When tetragonal Nb<sub>4</sub>CO<sub>2</sub>N in #123 is calculated with GGA-PBEsol, the volume is 11.2 Å³/atom.
When Na2ZrSe2S in C2/m is calculated with r²SCAN, the electrons per atom (filled shells, Zr 4d) is 2.5, the electrons per atom (filled shells, Se 4p) is 4.9, the band centre from the valence band top (filled shells, Se 4p) is -1.70 eV, the electrons per atom (filled shells, S 3p) is 4.9 and the band centre from the valence band top (filled shells, S 3p) is -2.24 eV.
When GaS (P63/mmc) is measured, the volume is 21.57 Å³/atom (diffraction). When trigonal gallium(II) sulfide in #165 is calculated with rev-vdW-DF2, the volume is 22.7 Å³/atom.
Experimentally, La2Te4O11 (C2/c) has a formation enthalpy of -3116.5 kJ/mol (298.15 K, solution calorimetry). We ran r²SCAN on monoclinic La<sub>2</sub>Te<sub>4</sub>O<sub>11</sub> in #15 and found that its energy of formation is -1.98 eV/atom.
When rhombohedral ordered Hf<sub>0.5</sub>Zr<sub>0.5</sub>N in #166 is calculated with r²SCAN, the density is 10.44 g/cm³, the cohesive energy is 7.33 eV/atom and the states at Fermi level is 0.31 per eV per atom.
When rhombohedral Sc<sub>4</sub>In<sub>3</sub>N<sub>7</sub> in #160 is calculated with PET-OMat-S+D3(BJ) (machine-learned potential), the volume is 11.9 Å³/atom.
We ran r2SCAN+rVV10 on CsAuBr6 in P-1 and found that its gap slope with pressure is -22.4 meV/GPa, its calculated gap slope with log volume is 0.25 eV, its calculated least direct gap slope with log volume is 0.82 eV and its hydrostatic bulk modulus is 11.3 GPa.
We ran r2SCAN with HSE06's shift on amorphous Ge21Te46S25Se8 (remark: a learned potential made the glass; this method failed a lab check: Tauc gap, between like materials) and found that its calculated Tauc gap is 0.922 eV.
When CrP<sub>2</sub>S<sub>7</sub> in bilayer form is calculated with r2SCAN+rVV10 (remark: this method failed a lab check: work of separation), the work of separation is 0.16 J/m².
We ran r²SCAN on MgPd5Zn4 in P4/mmm and found that its volume is 14.3 Å³/atom.
When rhombohedral iron(III) selenide in #167 is calculated with r²SCAN, the density is 7.154 g/cm³, the mean distance to the nearest neighbour is 2.373 Å, the lattice constant a is 6.163 Å, the lattice constant c is 14.76 Å and the mean distance from the Se site to its 4 nearest neighbours is 2.380 Å.
We ran r²SCAN on orthorhombic Y<sub>2</sub>IrPdAl<sub>4</sub> in #38 and found that its unscreened plasma energy of free electrons is 3.84 eV, its least unscreened plasma energy over polarisations is 3.05 eV, its lowest plasmon is 15.23 eV, its plasmonic quality −ε1/ε2 at 633 nm is 0.17, its sunlight absorbed by an opaque piece is 44 % and its daylight through a 10 nm film is 28 %.